Simulation summary

## B4HfMn (space group P6/mmm, No. 191)
r2SCAN results
volume per atom: 8.9 Å³ per atom

## RuS4Ta2 (space group Pnnm, No. 58)
r2SCAN results
volume per atom: 16.4 Å³ per atom

## rhombohedral GeTe, +1.5% biaxial strain in the (0001) plane
PET-OMat-S (machine-learned potential) results
volume per atom: 28.7 Å³ per atom
lab value: unstrained GeTe (Fm-3m): volume = 27.16 Å³/atom (diffraction)

## BeCs2I6Sr (space group Cmc2_1, No. 36)
r2SCAN results
volume per atom: 49.7 Å³ per atom

## AsNaP2S6 (space group R3, No. 146)
r2SCAN results
volume per atom: 23.2 Å³ per atom

## BaO7UW (space group Cmcm, No. 63)
r2SCAN+rVV10 results
volume per atom: 13.8 Å³ per atom

## 3R-CaSi2 (space group R-3m)
PBEsol results
volume per atom: 21.9 Å³ per atom
lab value: CaSi2 (P-3m1): volume = 22.25 Å³/atom (diffraction)

## Be4GeRe (space group F-43m, No. 216)
PBEsol results
volume per atom: 9.8 Å³ per atom

## AlNaSi (space group P4/nmm, No. 129)
PBE results
volume per atom: 21.0 Å³ per atom
lab value: volume = 21.03 Å³/atom (diffraction)

## CeTl (space group Pmmm)
r2SCAN results
volume per atom: 28.9 Å³ per atom

## C (space group R-3m, No. 166)
GFN1-xTB (tight binding) results
volume per atom: 8.7 Å³ per atom
lab value: C (Fd-3m): volume = 5.67 Å³/atom (diffraction)

## NaSrAlH6 (space group P3m1)
r2SCAN results
volume per atom: 10.7 Å³ per atom